Simulation summary

Task: estimate the r2SCAN+rVV10 result for Se2Sn (Fd-3m, cubic) (at 300 kelvin).
Answer: median free path (heat carriers) 65 nm, median speed (heat carriers) 1.8 km/s and median lifetime (heat carriers) 33 ps

Task: estimate the r2SCAN with HSE06 band edges result for an O vacancy defect in BiO2 (C2/c, monoclinic) (on the 8f position with (x, y, z) = (0.09, 0.08, 0.98)) (remark: further charges may be stable).
Answer: emission width at 300 K (hole capture at charge 0) 0.45 eV

Task: estimate the r2SCAN result for Hf3Mg2Sc2 (Cmmm, orthorhombic).
Answer: field gradient Vzz (Sc) -1.91 ×10²¹ V/m², field gradient's asymmetry (Sc) 0.42, quadrupole coupling size (Sc) 10.1 MHz, highest NQR line (Sc) 2.13 MHz, field gradient Vzz (Mg) -0.91 ×10²¹ V/m² and field gradient's asymmetry (Mg) 0.95

Task: estimate the r2SCAN+rVV10 result for the Bi(01-12)/single-layer WS2 contact.
Answer: unrelaxed work of separation 0.339 J/m², work function of the contact 4.201 eV and change of vacuum level on adding the sheet 0.173 eV

Task: estimate the PET-OMat-S (machine-learned potential) result for In8Al2P8BiSb (Pm) (+1% biaxial strain in the (010) plane).
Answer: volume 28 Å³ per atom

Q: What does rVV10 give for NiS2 (P-3m1, trigonal)?
A: The calculated band gap is 0.0 eV.
In experiments on NiS2 (vaesite, Pa-3), the band gap is 0.3 eV (300 K, approximate value).

Task: estimate the r2SCAN result for IrMo2Ni6 (Fmmm, orthorhombic).
Answer: formation energy 0.0 eV per atom

Q: What does r2SCAN+rVV10 give for TiTaBi (P4/nmm)?
A: The quadrupole coupling size (Ta) is 1203 MHz, the highest NQR line (Ta) is 258 MHz, the field gradient Vzz (Bi) is -29.9 ×10²¹ V/m², the field gradient's asymmetry (Bi) is 0.00, the quadrupole coupling size (Bi) is 305 MHz and the highest NQR line (Bi) is 50.8 MHz.

Task: estimate the a dielectric-dependent hybrid+SOC result for the β-Ga2O3/β-Ga1.75In0.25O3 heterojunction on a (010) β-Ga1.75In0.25O3 substrate (remark: this method failed a lab check: barrier for holes).
Answer: hole barrier from the first layer into the second 0.071 eV

Task: estimate the r2SCAN result for Bi2MgO5 (P21/c).
Answer: hole mass (at 14° from a) 3.4 m_e, hole mass (along b) 6.9 m_e and hole mass (at 14° from the normal to the ab plane) 14 m_e

Q: What does rVV10 give for MnSi2 (P4/mmm, tetragonal) (remark: without LO-TO splitting)?
A: The highest zone-center phonon frequency is 479 cm⁻¹.

Q: What does r2SCAN+rVV10 give for LaSeTeTl (R3m, rhombohedral)?
A: The formation energy is -1.5 eV per atom.

Q: What does r2SCAN with HSE06 band edges give for Ta vacancy in M'-YTaO4 (P2/c) (in the growth that favours it most)?
A: The formation energy with Fermi level at valence band top (charge -5) is 18.94 eV.

Task: estimate the mBJ result for O2Si (P6322, hexagonal) (-2.4% axial strain in the [11-20] direction).
Answer: calculated smallest direct gap 9.065 eV
Experimentally, unstrained O2Si (P42/mnm) has an optical gap of 8.75 eV (single crystal, 290 K, optical absorption threshold).

Q: What does HSE06 give for MgNi2O4 (I41/amd)?
A: The electronic permittivity is 5.33, the refractive index is 2.31, the birefringence is 0.264, the reflectance below the gap is 0.157 and the electronic polarisability is 9.84 Å³ per formula unit.

Q: What does r2SCAN give for Au2PdSr6 (Pnnm, orthorhombic)?
A: The shear modulus is 9.3 GPa, the Young's modulus is 24.4 GPa, the Poisson ratio is 0.31, the density is 4.61 g/cm³, the hydrostatic bulk modulus is 21.6 GPa and the universal anisotropy index is 0.10.

Q: What does r2SCAN give for Ba2Nb2O7 (C2/m, monoclinic) (-1.5% axial strain in the [010] direction)?
A: The longest distance from O to its first shell of neighbours is 1.937 Å and the mean transverse strain is 0.530 %.

Q: What does HSE06 give for Ge on B's site in wurtzite BP (P63mc)?
A: The transition level above valence band (+1/0) is 1.65 eV and the transition level below conduction band (+1/0) is 0.06 eV.

Q: What does r2SCAN give for Ni2SnGe (Pbcm) (remark: metallic, and in good metals electrons carry most of the heat)?
A: The bulk over shear modulus is 2.83, the longitudinal sound speed is 4.74 km/s, the transverse sound speed is 2.32 km/s, the mean sound speed is 2.61 km/s, the Debye temperature is 314 K and the minimum lattice thermal conductivity is 0.85 W/(m K).

Q: What does r2SCAN give for TaNi3Se4 (P-43m)?
A: The states at the Fermi level per eV per atom of its element (Ni 3d) is 0.64, the states at the Fermi level per eV per atom of its element (Ta 5d) is 0.10 and the states at the Fermi level per eV per atom of its element (Se 4p) is 0.11.

Q: What does r2SCAN+SOC give for hole carriers in Au3GeP7 (P21/m, monoclinic) (remark: The undoped crystal's own electrons and holes change the coefficient by 10 μV/K or more up to 10²⁰ per cm³ at 300 K, up to 10²¹ at 600 K and up to 10²¹ at 900 K, and the second set's often at heavier doping and lower temperature too. Those values hang on the overlap, and on giving electrons and holes the same relaxation time. r2SCAN can close a real gap. HSE06 gives these bands no gap)?
A: The highest power factor over relaxation time (300 K) is 2.7 ×10¹⁰ W/(m K² s), the highest power factor over relaxation time (600 K) is 8.2 ×10¹⁰ W/(m K² s) and the highest power factor over relaxation time (900 K) is 12 ×10¹⁰ W/(m K² s).

Task: estimate the r2SCAN+rVV10 result for cubic SiC2N4(100) deposited on tetragonal Ba3In2O6(001).
Answer: shortest distance across 1.61 Å

Task: estimate the PBEsol result for the (001) surface of Li2TeS3 (P21/c) (3.8 Å film).
Answer: surface ionization energy 5.9 eV

Task: estimate the r2SCAN+rVV10 with HSE06 band edges result for a Ga vacancy defect in ordered GaSb0.75As0.25 (I-42m, tetragonal) (remark: further charges may be stable).
Answer: transition level above valence band (+1/-1) 0.03 eV, transition level below conduction band (+1/-1) 0.85 eV, transition level above valence band (-1/-2) 0.38 eV, transition level below conduction band (-1/-2) 0.49 eV, transition level above valence band (-2/-3) 0.68 eV and transition level below conduction band (-2/-3) 0.19 eV